{"formula": "Ca5P8", "sg": "No. 12", "xc": "DFT (r2SCAN)", "atomic volume [Å³ per atom]": 22.5}
{"formula": "Ba2Au4ZnGaIn2", "sg": "No. 21", "xc": "hybrid DFT (HSE06)", "atomic volume [Å³ per atom]": 25.1}
{"formula": "Ti5Ni3", "sg": "P4/mmm", "xc": "DFT (PBEsol)", "atomic volume [Å³ per atom]": 13.9}
{"formula": "Sr2AlAsO6", "sg": "Fm-3m", "case": "-1% uniaxial strain along [111]", "xc": "r2SCAN+D3(BJ)-ATM", "atomic volume [Å³ per atom]": 10.6}
{"formula": "Rb7N12Cl", "sg": "No. 148", "xc": "DFT (r2SCAN)", "atomic volume [Å³ per atom]": 20.6}
{"formula": "Sr3Al2HfO8", "sg": "P-3m1", "xc": "DFT (r2SCAN)", "atomic volume [Å³ per atom]": 13.8}
{"formula": "Ca3Ru", "sg": "No. 62", "xc": "DFT (r2SCAN)", "atomic volume [Å³ per atom]": 28.7}
{"formula": "SrV2MoO8", "sg": "C2/m", "case": "-1.5% biaxial strain in the (010) plane", "xc": "DFT (PBEsol)", "atomic volume [Å³ per atom]": 14.5}
{"formula": "InGaBP3", "sg": "No. 186", "case": "under biaxial strain of -1% in the (0001) plane", "xc": "hybrid DFT (HSE06)", "atomic volume [Å³ per atom]": 18.6}
{"formula": "PtBr3", "sg": "C2/c", "xc": "PET-OMat-S+D3(BJ) (machine-learned potential)", "atomic volume [Å³ per atom]": 26.8, "observed": "PtBr3 (R-3): volume 27.06 Å³/atom (diffraction)"}
{"formula": "Np2Br3Cl3", "sg": "No. 174", "xc": "r2SCAN+rVV10", "atomic volume [Å³ per atom]": 27.3}
{"formula": "MgCd2S3", "sg": "No. 36", "xc": "hybrid DFT (HSE06)", "atomic volume [Å³ per atom]": 24.5}